Computed values

Sr₂Ag₁₂Al₅ (space group R-3m)
functional: r2SCAN
volume: 19.2 Å³ per atom

Li₂NiSn₂ (space group I4₁/amd)
functional: r2SCAN
volume: 18.0 Å³ per atom

cubic CaTiO₃ (space group Pm-3m)
functional: vdW-DF3-opt2
volume: 11.4 Å³ per atom
expt.: CaTiO3 (Pnma): volume 11.17 Å³/atom (diffraction)

NbMnAs (space group Pnma)
functional: r2SCAN
volume: 15.0 Å³ per atom

Pd₈GaGe₂ (space group Immm)
functional: r2SCAN
volume: 15.0 Å³ per atom

Cd3Zn2Sn (space group P4/mmm)
functional: BEEF-vdW
volume: 22.2 Å³ per atom

Zr₆FeZn (space group C2/m)
functional: r2SCAN
volume: 20.4 Å³ per atom

AgTiSnS4 (space group Imma)
functional: r2SCAN
volume: 21.3 Å³ per atom

L21 MnCu₂Al
functional: LDA
volume: 12.0 Å³ per atom
expt.: volume 13.17 Å³/atom (diffraction)

Ga₂AlN₃ (space group Cm), Cm ordering, 50% unlike pairs
functional: r2SCAN
volume: 11.1 Å³ per atom

CaLa₂MgFe (space group P4/mmm)
functional: r2SCAN
volume: 31.2 Å³ per atom

ErCo₆Ge₆ (space group P6/mmm)
functional: r2SCAN
volume: 13.2 Å³ per atom